Calculated properties

[LDA] Ge3Si3N8 (Pm), +0.75% biaxial strain in the (001) plane: calculated E_g = 3.43 eV
[r²SCAN] LiGaS2 (Pna21): calculated E_g = 3.66 eV [lab value: optical gap = 4.02 eV (at 80 K, from a Tauc plot of absorption, on a single crystal)]
[G0W0 with spin-orbit coupling] BiSr2H (P4/nmm): calculated E_g = 1.25 eV
[HSE06] Lu3TeS2Br3 (P2_1/m): calculated E_g = 2.23 eV
[HSE06] Rb2NaP (Cmcm): calculated E_g = 0.76 eV
[HSE06] Pb(BH4)2 (Pa-3): calculated E_g = 4.49 eV
[DD-r²SCANH with spin-orbit coupling] CaCs2SiO4 (I-4): calculated E_g = 7.19 eV
[HSE06] CsPbBi (C2221): calculated E_g = 1.29 eV
[HSE06] cubic perovskite CaTlF3: calculated E_g = 5.79 eV
[HSE06] Rb2AgBiI6 (Fm-3m): calculated E_g = 1.46 eV
[HSE06] potassium metagallate (P4_12_12): calculated E_g = 4.84 eV
[PBE] InBi2SbTe6, 2D sheet, +0.5% equibiaxial in-plane strain: calculated E_g = 0.40 eV
[r²SCAN] europium(III) oxide (C2/m): calculated E_g = 0.07 eV [lab value: Eu2O3 (B-form, C2/m): optical gap = 4.9 eV (film, 298 K, UV absorption edge)]
[HSE06] PdMgK2F6 (C2/m): calculated E_g = 4.17 eV
[PBE] L10 NiFe: calculated E_g = 0.00 eV
[GW (G0W0@HSE06)] Cs3AgS2 (R-3c): calculated E_g = 4.13 eV